First-principles data

According to r²SCAN, tetragonal Ca2 Ga3 Pt4 Ta1 (P4̄m2) has a N(EF) with SOC of 0.47 per eV per atom.

According to MACE-MPA-0 (machine-learned potential), monoclinic Bi1 La1 O2 Se1 (P2₁/m) has a volume of 21.4 Å³/atom.

At the r²SCAN level, rhombohedral Ca1 Ga12 Pd6 (R3̄m) shows a real part of the dielectric function at 633 nm of -7.7 and an Im(ε) at 633 nm of 32.

At the r²SCAN level, Y2NiIrAl4 (Amm2) shows a bare intraband plasma frequency ħω_p of 3.79 eV, a minimum principal-axis bare plasma energy ħω_p,min of 2.87 eV, a lowest plasmon energy of 15.37 eV, a plasmonic figure of merit −ε′/ε″ at 633 nm of 0.09, a solar energy absorption of an opaque layer of 44 % and a daylight transmission at 10 nm thickness of 27 %.

According to r²SCAN, MnCu14Au (Amm2) has a N(EF) with SOC of 0.29 per eV per atom.

According to r²SCAN, hexagonal Ni3 Rb2 S4 (P6₃/mmc) has a formation energy from the elements of -0.88 eV atom⁻¹.

According to r²SCAN, tetragonal Mg2 Pd9 Te1 (P4/mmm) has a mean Bader charge on magnesium atoms of 1.62 e, a mean Bader charge on palladium atoms of -0.40 e and a mean Bader charge on tellurium atoms of 0.40 e.

According to r2SCAN+rVV10, hexagonal Ga1 Ni3 P3 (P6₃/mmc) has a magnetic moment per atom of 0.00 μB/atom.

According to r²SCAN, monoclinic Hg1 Mg1 S2 (Cm) has a splitting of the top two valence bands of 0.01 eV.

At the r²SCAN level, orthorhombic Ag2 F5 Rb1 Zn1 (Immm) shows a principal EFG component Vzz at the Rb site of 4.23 ×10²¹ V/m², a Rb quadrupolar asymmetry parameter ηQ of 0.05, a Rb quadrupolar coupling constant CQ (absolute value) of 13.7 MHz, a highest zero-field quadrupole resonance frequency of the Rb nuclei of 6.83 MHz, a principal EFG component Vzz at the Ag site of 4.40 ×10²¹ V/m² and an Ag quadrupolar asymmetry parameter ηQ of 0.71.

At the rMGGAC level, tetragonal Fe1 In1 N1 Zn2 (P4/mmm) (remark: not the ground state) shows a density of states N(E) averaged over approximately EF ± 0.2 eV of 0.587 states/eV per atom, an electron spin polarization in an energy window around EF of -20.74 % and a largest atomic spin magnetic moment of 2.679 μ_B.

At the r²SCAN level, Nb2InB (P63/mmc) shows a principal EFG component Vzz at the Nb site of 4.76 ×10²¹ V/m², a Nb quadrupolar asymmetry parameter ηQ of 0.00, a Nb quadrupolar coupling constant CQ (absolute value) of 36.8 MHz, a highest zero-field quadrupole resonance frequency of the Nb nuclei of 6.14 MHz, a principal EFG component Vzz at the In site of -21.4 ×10²¹ V/m² and an In quadrupolar asymmetry parameter ηQ of 0.00.

At the HSE06 level, a complex of Ga on the Si site and interstitial O in 4H-silicon carbide (P6₃mc) shows a net magnetic moment of the defect with charge +1 of 0 μ_B, a net magnetic moment of the defect with charge 0 of 1 μ_B, a net magnetic moment of the defect with charge -1 of 0 μ_B and a net magnetic moment of the defect with charge -3 of 0 μ_B.

According to r2SCAN with HSE06 band edges, S on the O site in strontianite (strontium carbonate) (Wyck. 4c, x/a = 0.1, y/b = 0.25, z/c = 0.59) (remark: further charges may be stable) has a charge-state transition level (+/0) referenced to the VBM of 1.34 eV and a donor ionization energy (+/0) of 5.11 eV.

According to PBEsol, orthorhombic red lead (Pbam) has a volume of 16.6 Å³/atom. In experiments on Pb3O4 (P42/mbc), the volume is 18.20 Å³/atom (293 K, diffraction).

According to DD-RSH-CAM, interstitial Te in rhombohedral Se2 Te1 (R3̄m) (remark: further charges may be stable) has a charge-state transition level (+/0) referenced to the VBM of 0.34 eV and a donor ionization energy (+/0) of 0.00 eV.